Calculated properties

According to r2SCAN, of the electrons alone, at long wavelengths, MoN3Na3 (Cc) has a n of 2.144 and a birefringence of 0.301.
Experimentally, O7Sc2Si2 (thortveitite, C2/m) has a refractive index of 1.756 (single crystal, at 589 nm, least principal value). At the r2SCAN, of the electrons alone, at long wavelengths level, pyrochlore O7Sc2Si2 shows a n of 2.027 and a birefringence of 0.000.
According to r2SCAN, of the electrons alone, at long wavelengths, CsO2Tl (R-3m) has a n of 2.262 and a birefringence of 0.268.
According to r2SCAN, of the electrons alone, at long wavelengths, C4N3Ni (Fmmm) has a n of 2.394 and a birefringence of 1.291.
According to r2SCAN, of the electrons alone, B2MgS4 (I-4) has a n of 2.319 and a birefringence of 0.016.
According to r2SCAN, of the electrons alone, at long wavelengths, Cs2Li2Po4Zr (C2/m) has a n of 2.916 and a birefringence of 0.993.
At the r2SCAN, of the electrons alone, at long wavelengths level, Sc2Se3 (C2/m) shows a n of 2.909 and a birefringence of 0.113.
When BeO (P63mc) is measured, the refractive index is 1.719 (hexagonal, 293 K) and the size of the birefringence is 0.015 (bromellite, at 589 nm). At the r2SCAN, of the electrons alone, at long wavelengths level, wurtzite BeO (P63mc) shows a n of 1.717 and a birefringence of 0.016.
In experiments on GaPO4 (quartz type, P3121), the refractive index is 1.603 (at 589 nm). According to r2SCAN, of the electrons alone, at long wavelengths, CrVO4-type GaPO4 (Cmcm) has a n of 1.759 and a birefringence of 0.011.
At the r2SCAN, of the electrons alone, at long wavelengths level, As2BiO8Sm (I-4) shows a n of 2.081 and a birefringence of 0.034.
At the r2SCAN, of the electrons alone level, NbO2 (P21/c) shows a n of 3.324 and a birefringence of 0.359.
According to r2SCAN, of the electrons alone, Hg2KScTe4 (C2/m) has a n of 2.977 and a birefringence of 1.017.
According to r2SCAN, of the electrons alone, at long wavelengths, Cl3CsCu2 (Cmcm) has a n of 1.771 and a birefringence of 0.119.
According to r2SCAN, of the electrons alone, Ag2Cl4Pd (P4/mmm) has a n of 2.050 and a birefringence of 0.161.
At the r2SCAN, of the electrons alone, at long wavelengths level, DyNaO6Ti2 (P21/m) shows a n of 2.352 and a birefringence of 0.018.
At the r2SCAN, of the electrons alone, at long wavelengths level, CeGeO4 (I41/amd) shows a n of 2.314 and a birefringence of 0.017.
At the r2SCAN, of the electrons alone level, CuFSeSr (P4/nmm) shows a n of 2.309 and a birefringence of 0.385.
According to r2SCAN, of the electrons alone, at long wavelengths, Na2Sb2Th (P-3m1) has a n of 3.200 and a birefringence of 0.702.
According to r2SCAN, of the electrons alone, at long wavelengths, K3LuO8P2 (P-3m1) has a n of 1.622 and a birefringence of 0.022.
According to r2SCAN, of the electrons alone, at long wavelengths, Al3CoO6 (R3) has a n of 2.036 and a birefringence of 0.003.
According to r2SCAN, of the electrons alone, at long wavelengths, LiN3Zr2 (Immm) has a n of 2.984 and a birefringence of 0.305.
At the PBEsol, of the electrons alone level, NaO6RbTa2 (Pmm2) shows a n of 2.314 and a birefringence of 0.029.
At the r2SCAN, of the electrons alone, at long wavelengths level, NaTcSiO6 (F-43m) shows a n of 3.021 and a birefringence of 0.000.
At the r2SCAN, of the electrons alone, at long wavelengths level, Bi2GaO8Re (Amm2) shows a n of 1.933 and a birefringence of 0.060.
At the r2SCAN, of the electrons alone, at long wavelengths level, BeCl4Na2 (Pmn21) shows a n of 1.476 and a birefringence of 0.012.
At the r2SCAN, of the electrons alone, at long wavelengths level, monoclinic InO4Ta shows a n of 2.121 and a birefringence of 0.080.
As measured, TlInSe2 (I4/mcm) has a refractive index of 3.26 (at 1150 nm, along c, Sellmeier fit to earlier ellipsometry data). At the r2SCAN, of the electrons alone, at long wavelengths level, tetragonal TlInSe2 (I4/mcm) shows a n of 2.829 and a birefringence of 0.145.
At the r2SCAN, of the electrons alone, at long wavelengths level, Ba2Ge2O9Te (I222) shows a n of 1.902 and a birefringence of 0.031.
According to r2SCAN, of the electrons alone, at long wavelengths, B2BeNa2O5 (C2) has a n of 1.512 and a birefringence of 0.103.
According to r2SCAN, of the electrons alone, at long wavelengths, Ga2PbS4 (I4) has a n of 2.630 and a birefringence of 0.006.
According to r2SCAN, of the electrons alone, at long wavelengths, AgGeInSe4 (I-4) has a n of 2.758 and a birefringence of 0.073.
As measured, F4Zr (monoclinic, C2/c) has a refractive index of 1.59 (at 589 nm). At the r2SCAN, of the electrons alone, at long wavelengths level, F4Zr (P21/c) shows a n of 1.647 and a birefringence of 0.036.